Computed values

compound; space group; case; functional; result; experimental value
trigonal plumbous chloride; P3; -; r2SCAN+rVV10; ΔH_f -1.41 eV/atom; PbCl2 (Pnma): formation enthalpy -359.5 kJ/mol, or -1.242 eV per atom (at 298 K)
Ca3AsBr3; Pm-3m; -; r2SCAN+rVV10; average volume per atom 29.2 Å³ per atom; -
orthorhombic Sn2CsCl5; Ima2; -; HSE; "theoretical smallest valence-to-conduction band separation at the same k-point 4.04 eV; theoretical E_g^SOC 3.88 eV"; -
rhombohedral NbTaC2; R-3m; -; PBEsol with the coupling to phonons; Sommerfeld coefficient 5.39 mJ/(mol K²); -
cubic BiRhAc; F-43m; -; r2SCAN+rVV10; ΔH_f -0.70 eV/atom; -
cubic CsPbF3; Pm-3m; +0.75% biaxial strain in the (001) plane; HSE06@PBE; theoretical bandgap energy 4.01 eV; -
anti-CdCl2-type dicesium oxide; -; at 3 GPa; HSE06@PBE; theoretical E_g^dir 4.028 eV; Cs2O (R-3m) at ambient pressure: smallest direct gap 2.2 eV (powder, 4.2 K, optical absorption)
cubic SnAuCaLi; F-43m; -; GGA-PBE; "theoretical density 7.19 g/cm³; energy above the lowest-energy combination of other phases 17 meV/atom; cohesive energy E_c 3.05 eV/atom; DOS at the Fermi level 0.14 per eV per atom"; -